Crystal  Symmetry  System  Functional  Remark  Result  experiment
CaAg2Se2  P-3m1  -  r2SCAN  -  m_h* (ab plane) 1.1 mₑ; m_h* (∥ c) 0.48 mₑ  -
Fe5B6 (101)  Cmmm  -  r2SCAN  -  γ_surf 1.95 J/m^2  -
Nb8Al  Fmmm  -  PBEsol  -  lowest zone-centre optic mode frequency (negative when imaginary) 99.51 cm⁻¹  -
SnBr4·5H2O  C2/c  -  r²SCAN+rVV10  -  energy above the convex hull 0.0 meV per atom; cohesion energy 3.37 eV atom⁻¹; mass density 3.28 g cm⁻³; ΔE_f with SOC -1.015 eV atom⁻¹  -
Ta4Nb5  I4/mmm  -  r2SCAN  -  formation enthalpy 0.00 eV atom⁻¹  -
Y2IrGa  P21/m  -  r2SCAN  -  ρλ along the worst axis 28.2 ×10⁻¹⁶ Ω m²  -
C16H11NOS2  P-1  -  r²SCAN with spin–orbit coupling  -  valence-band spin splitting 0.00 meV; spin-splitting parameter α of the valence band 0.00 eV Å; conduction-electron spin splitting 0.00 meV; linear spin-splitting coefficient of the conduction band 0.00 eV Å  -
ZrTa2N  P4/nmm  -  r2SCAN  -  pressure coefficient dω/dp of the highest optical phonon 3.8 cm-1/GPa; mode gamma of the highest-energy phonon 1.51; lowest mode Grüneisen constant from 50 cm-1 upwards 0.7; K_0 216 GPa  -
Cs2TiBr4I2  Immm  -  r2SCAN  -  hole effective mass m_h* harmonically averaged over directions 1.071 mₑ  -
La2Hf2O7(110) (Fd-3m)/GaP(110) (F-43m)  -  -  r²SCAN+rVV10  -  work of separation 0.906 J/m^2; shortest nearest-neighbour distance across the interface 1.91 Å; interface dipole -1.69 eV  -
Y2Sc2CSb2  I4/mmm  -  r2SCAN  -  N(E_F) including spin-orbit coupling 0.56 per eV per atom  -
Sr2Cu3InSn4  P-4m2  -  r2SCAN  -  lightness (L*) 77; CIELAB red-green coordinate a* -3; CIELAB b* (+ yellow, − blue) 0.00; C* 3  -
TaMnRuAl  P4mm  ruthenium-99 Mössbauer spectra  r2SCAN  -  Ru IS vs. Ru metal -0.20 mm/s; e²qQ for Ru -0.48 mm/s; principal component of the electric field gradient at the ruthenium site -6.18 ×10²¹ V/m²; η of the EFG at Ru 0.05  -
BaPbZr2O6  R3  -  HSE06  -  calculated band-gap energy 4.86 eV  -
ordered Mg0.5Cd0.5Se  P-4m2  -  r2SCAN  -  cell parameter a 4.279 Å; lattice constant c 6.011 Å  -
BaNiRhGe2  I-4m2  -  r2SCAN  -  net spin moment 0.03 μB/atom  -
rhombohedral GST427  -  Cl_Te defect (site 4 of 4), 1/28 substitution  PET-OMAD-S (machine-learned potential)  doubtful: it includes the strain energy of another functional's geometry  substitution energy E_sub -0.46 eV  -
plutonium antimonide  P63/mmc  -  HSE06  -  density of states within about 0.2 eV of the Fermi energy 1.018 states/eV per atom; spin polarization ratio near the Fermi energy 97.14 %; highest spin moment of any atom 4.878 Bohr magnetons  PuSb (Fm-3m): ordered moment = 0.75 μB (single crystal, for Pu, neutron diffraction)
In8Pb2AsP3  Pm  -  HSE06  -  calculated band-gap energy 0.00 eV  -
La2Au3Si  Pmm2  -  vdW-DF-cx  -  density of states within about 0.2 eV of the Fermi energy 0.643 states/eV per atom  -
Ni6Mn5Fe  C2/m  -  PBEsol  doubtful  volume per atom 10.7 Å³ per atom  -
La4PtSe3  Cmmm  -0.5% uniaxial deformation along [010]  PET-OMAD-S (machine-learned potential)  -  volume per atom 27.4 Å³ per atom  -
ordered Hf0.2Zr0.8Zn  P4/mmm  -  BEEF-vdW  -  density of states within about 0.4 eV of the Fermi energy 0.518 states/eV per atom  -
Cu2GaAlTe4  I-4  p-type conduction  r²SCAN with spin–orbit coupling  The undoped crystal's own electrons and holes change the coefficient by 10 μV/K or more up to 10¹⁸ per cm³ at 900 K, and the second set's often at heavier doping and lower temperature too. Those values hang on the gap, and on giving electrons and holes the same relaxation time. r2SCAN usually makes a gap too narrow. HSE06 gives these bands a gap of 1.39 eV  absolute Seebeck coefficient S(T = 300 K) at doping level N = 1e+18 cm⁻³ 441 μV/K; absolute Seebeck coefficient S(T = 300 K) at doping level N = 1e+19 cm⁻³ 253 μV/K; absolute Seebeck coefficient S(T = 300 K) at doping level N = 1e+20 cm⁻³ 100 μV/K; absolute Seebeck coefficient S(T = 300 K) at doping level N = 1e+21 cm⁻³ 36 μV/K  -